Compound & Symmetry & System & measured & Method & Remark & Result \\
\hline
ordered ZnSn0.5Si0.5As2 & I-4 & Al incorporated on the Sn sublattice, at the chemical potential limit most favorable to the defect & - & r2SCAN with HSE06 band edges & - & formation energy in the 0 charge state with the Fermi level at the valence band maximum 0.49 eV; formation energy in the -1 charge state with the Fermi level at the valence band maximum 0.52 eV \\
V2B3 in contact with Si (001) & - & - & - & r2SCAN with HSE06 band edges & this method failed its lab check & n-type Schottky barrier height 0.51 eV; p-type Schottky barrier height 0.61 eV \\
Ti4Rh15Sn & P4/mmm & - & - & r²SCAN & - & wavelength of the reflectance dip 530 nm; reflectance R(λ_dip) 64 % \\
ZrTe (10-11) grown on ZrSi2 (001) & - & - & - & r2SCAN+rVV10 & - & work of separation 2.25 J m⁻²; shortest film–substrate distance 2.61 Å; contact potential difference Φ(ZrTe) − Φ(ZrSi2) -1.22 eV \\
YPd2Sn & P2_1/m & - & YPd2Sn (cubic L21 Heusler, Fm-3m): Debye temperature = 210 K (ceramic, calorimetric, relaxation calorimetry) & r²SCAN & metallic, and in good metals electrons carry most of the heat & Pugh ratio (K/G) 3.28; longitudinal speed of sound 3.86 km s⁻¹; shear sound velocity 1.80 km s⁻¹; Debye velocity 2.03 km s⁻¹; characteristic Debye temperature Θ 224 K; minimum lattice thermal conductivity κ_min 0.57 W/m·K \\
ordered Zr2Ge0.5Si0.5 & P4/mcc & (101) face, 4.1 Å thick & - & HISS & - & workfunction 3.52 eV \\
lithium hexahydridoplatinate(IV) (Li2PtH6) & Fm-3m & - & - & HSE & - & optical permittivity ε_opt 3.82; RI 1.95; double refraction 0.000; reflectivity below the band gap 0.104; clamped-ion polarisability 8.67 Å³ per formula unit \\
Na4Er3BiS8 & R-3m & - & - & r²SCAN & - & energy offset between the first and second valence bands 0.47 eV \\
BaY2CoO5 & Pnma & - & - & r2SCAN+U & - & O 2p orbital occupancy per atom 5.1; VBM-referenced center of mass of the occupied O 2p partial DOS -2.49 eV \\
Sm6MoO12 & R-3 & - & - & r²SCAN & - & bulk elastic modulus 147 GPa \\
wurtzite indium(III) antimonide & - & Zn incorporated on the In sublattice, at the chemical potential limit most favorable to the defect & - & r2SCAN+rVV10 with HSE06 band edges & - & formation energy in the 0 charge state with the Fermi level at the valence band maximum 0.29 eV; formation energy in the -1 charge state with the Fermi level at the valence band maximum 0.32 eV \\
MgSi(BO3)2 & R-3 & - & - & r²SCAN & - & main component Vzz of the EFG tensor at Mg -0.82 ×10²¹ V/m²; EFG asymmetry (Mg) 0.00; absolute value of eQV_zz/h at the magnesium nucleus 3.96 MHz; highest ν_NQR(Mg) 1.19 MHz; main component Vzz of the EFG tensor at Si -0.087 ×10²¹ V/m²; EFG asymmetry (Si) 0.00 \\
HfPdGa2 & P4/mmm & - & - & r²SCAN & - & ħω_p (intraband, unscreened) 5.84 eV; minimum unscreened plasma energy over polarizations 5.33 eV; lowest plasmon energy 15.02 eV; plasmonic quality factor −ε1/ε2 at 633 nm 0.10; solar absorptance αs (opaque) 41 %; visible light transmission (VLT) through a 10 nm film 28 % \\
antifluorite dipotassium selenide & - & - & - & HSE & - & calculated Eg^dir 3.09 eV \\
BaHfP2 & R-3m & - & - & PET-OMat-S (machine-learned potential) & - & volume 24.7 Å3/atom \\
Mo3Pt5 & Pbam & - & - & r²SCAN & - & volumetric mass density 17.22 g/cm3; average nearest-neighbor distance ⟨dNN⟩ 2.723 Å; cell parameter a 5.598 Å; b 11.27 Å; cell length c 3.862 Å; shortest distance between platinum and a neighbouring atom 2.734 Å \\
Rb2Ni2PuS4 & C2/m & - & - & r²SCAN & - & dNN(Ni–S) 2.28 Å; dNN(Pu–S) 2.74 Å; dNN(Rb–S) 3.33 Å \\
C12H8CdN2O3S2 & P-1 & - & - & r2SCAN+rVV10 & - & shear modulus μ 9.2 GPa; E 24.1 GPa; Poisson's ratio 0.31; volumetric mass density 2.27 g/cm3; bulk modulus −V(∂P/∂V) 21.1 GPa; universal anisotropy index A^U 2.5 \\
Hf3Ru in contact with amorphous HfSiO4 & - & - & - & r2SCAN with HSE06 band edges & a learned potential made the glass; doubtful & p-type Schottky barrier height 4.84 eV \\
Hf2In2N & R-3m & under an applied pressure of 4 GPa & - & GGA-PBEsol & - & frequency of the lowest Γ-point optical mode (negative values denote imaginary frequencies) 55.28 cm⁻¹ \\
CdBe2Se3 & Fdd2 & holes & - & HSE06 + SOC & - & maximum PF/τ at 300 K with a Seebeck coefficient of at least 100 μV/K in magnitude 6.4 ×10¹⁰ W/(m K² s) \\
Y3NiAg2 & P4/mmm & - & - & GGA-PBEsol & - & frequency of the lowest Γ-point optical mode (negative values denote imaginary frequencies) 56.45 cm⁻¹ \\
ZrMo2 Laves phase & - & - & shear modulus = 66.1 GPa (longitudinal and transverse sound velocities) & r²SCAN & - & shear modulus μ 60 GPa; E 165 GPa \\
BiCd2O2(AsO4) & Cmc21 & - & - & r²SCAN & - & volume 14.2 Å3/atom \\